Calculated properties

Sc2CoGa [P4/mmm] / DFT-r2SCAN / E_hull: 0.0 meV atom⁻¹ / E_coh per atom: 4.44 eV per atom / density of states at the Fermi level: 0.40 per eV per atom / bare electronic specific heat coefficient γ: 3.80 mJ/(mol K²) / mass density: 5.25 g/cm3
Hf3Cu2Ga4 [C2/m] / DFT-r2SCAN / E_hull: 13 meV atom⁻¹ / E_coh per atom: 4.72 eV per atom / density of states at the Fermi level: 0.37 per eV per atom / bare electronic specific heat coefficient γ: 7.92 mJ/(mol K²) / mass density: 10.68 g/cm3 / DFT+SOC formation energy: -0.467 eV per atom
Ba2PdGe6 [P-3m1] / DFT-r2SCAN / E_hull: 69 meV atom⁻¹ / E_coh per atom: 3.96 eV per atom / density of states at the Fermi level: 0.26 per eV per atom / bare electronic specific heat coefficient γ: 5.49 mJ/(mol K²) / mass density: 6.20 g/cm3
Ba2Mg4Ge3Bi [P-4m2] / DFT-r2SCAN / E_hull: 75 meV atom⁻¹ / E_coh per atom: 3.03 eV per atom / density of states at the Fermi level: 0.15 per eV per atom / bare electronic specific heat coefficient γ: 3.6 mJ/(mol K²) / mass density: 5.03 g/cm3 / DFT+SOC formation energy: -0.545 eV per atom
D019 Ti3In [P63/mmc] / DFT-r2SCAN / E_hull: 20 meV atom⁻¹ / E_coh per atom: 4.29 eV per atom / density of states at the Fermi level: 0.68 per eV per atom / bare electronic specific heat coefficient γ: 6.40 mJ/(mol K²) / mass density: 5.97 g/cm3
CmAuAl4Ge2 [R-3m] / DFT-r2SCAN / E_hull: 0.0 meV atom⁻¹ / E_coh per atom: 4.15 eV per atom / density of states at the Fermi level: 0.18 per eV per atom / bare electronic specific heat coefficient γ: 0.52 ×10⁻⁴ k_B/K per atom / mass density: 7.21 g/cm3 / total magnetic moment: 7.11 μB per formula unit
La4AgGeN [Cmcm] / DFT-r2SCAN / E_hull: 52 meV atom⁻¹ / E_coh per atom: 4.70 eV per atom / density of states at the Fermi level: 0.13 per eV per atom / bare electronic specific heat coefficient γ: 2.17 mJ/(mol K²) / mass density: 6.37 g/cm3
C20H20AsF6O4S8 [P-1] / r2SCAN+rVV10 / E_hull: 249 meV atom⁻¹ / E_coh per atom: 4.53 eV per atom / density of states at the Fermi level: 0.06 per eV per atom / bare electronic specific heat coefficient γ: 8.3 mJ/(mol K²) / mass density: 1.98 g/cm3
SrPt3Sb2 [C2/m] / DFT-r2SCAN / E_hull: 27 meV atom⁻¹ / E_coh per atom: 4.71 eV per atom / density of states at the Fermi level: 0.45 per eV per atom / bare electronic specific heat coefficient γ: 6.42 mJ/(mol K²) / mass density: 11.73 g/cm3 / DFT+SOC formation energy: -0.688 eV per atom
Y2Fe2RhIr2B4 [Fmmm] / DFT-r2SCAN / E_hull: 65 meV atom⁻¹ / E_coh per atom: 6.25 eV per atom / density of states at the Fermi level: 0.38 per eV per atom / bare electronic specific heat coefficient γ: 9.8 mJ/(mol K²) / mass density: 9.23 g/cm3 / DFT+SOC formation energy: -0.603 eV per atom
VMn2Ru3 [P4/mmm] / DFT-r2SCAN / E_hull: 0.0 meV atom⁻¹ / E_coh per atom: 5.25 eV per atom / density of states at the Fermi level: 0.38 per eV per atom / bare electronic specific heat coefficient γ: 5.40 mJ/(mol K²) / mass density: 9.51 g/cm3
ScZr2Ru4Ga [R-3m] / DFT-r2SCAN / E_hull: 3 meV atom⁻¹ / E_coh per atom: 6.08 eV per atom / density of states at the Fermi level: 0.48 per eV per atom / bare electronic specific heat coefficient γ: 9.04 mJ/(mol K²) / mass density: 9.08 g/cm3
Y3HfP4 [Cmmm] / DFT-r2SCAN / E_hull: 12 meV atom⁻¹ / E_coh per atom: 5.78 eV per atom / density of states at the Fermi level: 0.19 per eV per atom / bare electronic specific heat coefficient γ: 3.68 mJ/(mol K²) / mass density: 5.53 g/cm3 / DFT+SOC formation energy: -1.750 eV per atom
TmCuAl [P-62m] / DFT-r2SCAN / E_hull: 0.0 meV atom⁻¹ / density of states at the Fermi level: 0.56 per eV per atom / bare electronic specific heat coefficient γ: 3.99 mJ/(mol K²) / mass density: 7.90 g/cm3
Mn4Zn5Ga2 [P2/m] / DFT-r2SCAN / E_hull: 64 meV atom⁻¹ / E_coh per atom: 2.45 eV per atom / density of states at the Fermi level: 0.48 per eV per atom / bare electronic specific heat coefficient γ: 12.4 mJ/(mol K²) / mass density: 7.08 g/cm3
Cs2CuI3Br [Immm] / r2SCAN+rVV10 / E_hull: 55 meV atom⁻¹ / E_coh per atom: 2.78 eV per atom / density of states at the Fermi level: 0.32 per eV per atom / bare electronic specific heat coefficient γ: 5.25 mJ/(mol K²) / mass density: 4.72 g/cm3 / DFT+SOC formation energy: -1.124 eV per atom
YCoNiGa2 [I-4m2] / DFT-r2SCAN / E_hull: 80 meV atom⁻¹ / E_coh per atom: 4.32 eV per atom / density of states at the Fermi level: 0.55 per eV per atom / bare electronic specific heat coefficient γ: 6.45 mJ/(mol K²) / mass density: 7.09 g/cm3
BaCu2Al5 [Immm] / DFT-r2SCAN / E_hull: 0.0 meV atom⁻¹ / E_coh per atom: 3.77 eV per atom / density of states at the Fermi level: 0.24 per eV per atom / bare electronic specific heat coefficient γ: 4.56 mJ/(mol K²) / mass density: 4.43 g/cm3
Hf6Ga2B [P-62m] / DFT-r2SCAN / E_hull: 27 meV atom⁻¹ / E_coh per atom: 6.02 eV per atom / density of states at the Fermi level: 0.73 per eV per atom / bare electronic specific heat coefficient γ: 15.39 mJ/(mol K²) / mass density: 12.16 g/cm3 / DFT+SOC formation energy: -0.465 eV per atom
dipalladium silicide (Pd2Si) [P-62m] / DFT-r2SCAN / E_hull: 0.0 meV atom⁻¹ / E_coh per atom: 4.97 eV per atom / density of states at the Fermi level: 0.19 per eV per atom / bare electronic specific heat coefficient γ: 1.38 mJ/(mol K²) / mass density: 9.45 g/cm3 [experiment: Sommerfeld coefficient 1.659 mJ/(mol K²) (low-temperature specific heat), density 9.59 g/cm³]
BaSr2Al4 [Immm] / DFT-r2SCAN / E_hull: 64 meV atom⁻¹ / E_coh per atom: 3.08 eV per atom / density of states at the Fermi level: 0.72 per eV per atom / bare electronic specific heat coefficient γ: 11.90 mJ/(mol K²) / mass density: 3.02 g/cm3
CaPt2AlSn [P4/nmm] / DFT-r2SCAN / E_hull: 119 meV atom⁻¹ / E_coh per atom: 4.98 eV per atom / density of states at the Fermi level: 0.53 per eV per atom / bare electronic specific heat coefficient γ: 6.25 mJ/(mol K²) / mass density: 9.45 g/cm3 / DFT+SOC formation energy: -0.903 eV per atom
SrRh2As2 [P21/c] / DFT-r2SCAN / E_hull: 0.0 meV atom⁻¹ / E_coh per atom: 4.58 eV per atom / density of states at the Fermi level: 0.32 per eV per atom / bare electronic specific heat coefficient γ: 3.75 mJ/(mol K²) / mass density: 7.29 g/cm3
Ni2Pd5 [I4/mmm] / DFT-r2SCAN / E_hull: 27 meV atom⁻¹ / E_coh per atom: 4.25 eV per atom / density of states at the Fermi level: 1.09 per eV per atom / bare electronic specific heat coefficient γ: 17.92 mJ/(mol K²) / mass density: 11.21 g/cm3
Ca2MgSbN [P4/mmm] / DFT-r2SCAN / E_hull: 34 meV atom⁻¹ / E_coh per atom: 3.76 eV per atom / density of states at the Fermi level: 0.007 per eV per atom / bare electronic specific heat coefficient γ: 0.085 mJ/(mol K²) / mass density: 3.86 g/cm3 / DFT+SOC formation energy: -1.113 eV per atom
SnTaS2 [P63/mmc] / DFT-r2SCAN / E_hull: 2 meV atom⁻¹ / E_coh per atom: 5.23 eV per atom / density of states at the Fermi level: 0.25 per eV per atom / bare electronic specific heat coefficient γ: 2.36 mJ/(mol K²) / mass density: 7.19 g/cm3 / DFT+SOC formation energy: -0.938 eV per atom [experiment: Sommerfeld coefficient 4.44 mJ/(mol K²) (at a low temperature, from the heat capacity, on a single crystal), density 7.31 g/cm³ (density from cell, neutron powder diffraction)]
BaIr2GaP [I4mm] / DFT-r2SCAN / E_hull: 0.0 meV atom⁻¹ / E_coh per atom: 5.37 eV per atom / density of states at the Fermi level: 0.20 per eV per atom / bare electronic specific heat coefficient γ: 2.30 mJ/(mol K²) / mass density: 9.97 g/cm3 / DFT+SOC formation energy: -0.840 eV per atom
ScMgAu2 [Fm-3m] / DFT-r2SCAN / E_hull: 0.0 meV atom⁻¹ / E_coh per atom: 3.93 eV per atom / density of states at the Fermi level: 0.47 per eV per atom / bare electronic specific heat coefficient γ: 4.40 mJ/(mol K²) / mass density: 10.47 g/cm3 / DFT+SOC formation energy: -0.804 eV per atom
Nb2VAu [P4/mmm] / DFT-r2SCAN / E_hull: 94 meV atom⁻¹ / E_coh per atom: 5.29 eV per atom / density of states at the Fermi level: 0.80 per eV per atom / bare electronic specific heat coefficient γ: 7.56 mJ/(mol K²) / mass density: 10.77 g/cm3 / DFT+SOC formation energy: -0.071 eV per atom
La6MgGa2 [Immm] / DFT-r2SCAN / E_hull: 47 meV atom⁻¹ / E_coh per atom: 3.76 eV per atom / density of states at the Fermi level: 1.10 per eV per atom / bare electronic specific heat coefficient γ: 23.31 mJ/(mol K²) / mass density: 5.56 g/cm3
CuSnSbS4 [Imma] / DFT-r2SCAN / E_hull: 64 meV atom⁻¹ / E_coh per atom: 3.41 eV per atom / density of states at the Fermi level: 0.19 per eV per atom / bare electronic specific heat coefficient γ: 3.22 mJ/(mol K²) / mass density: 4.70 g/cm3 / DFT+SOC formation energy: -0.332 eV per atom
Pt9Zn2Sn [P4/mmm] / DFT-r2SCAN / E_hull: 6 meV atom⁻¹ / E_coh per atom: 5.15 eV per atom / density of states at the Fermi level: 0.73 per eV per atom / bare electronic specific heat coefficient γ: 20.8 mJ/(mol K²) / mass density: 18.15 g/cm3 / DFT+SOC formation energy: -0.340 eV per atom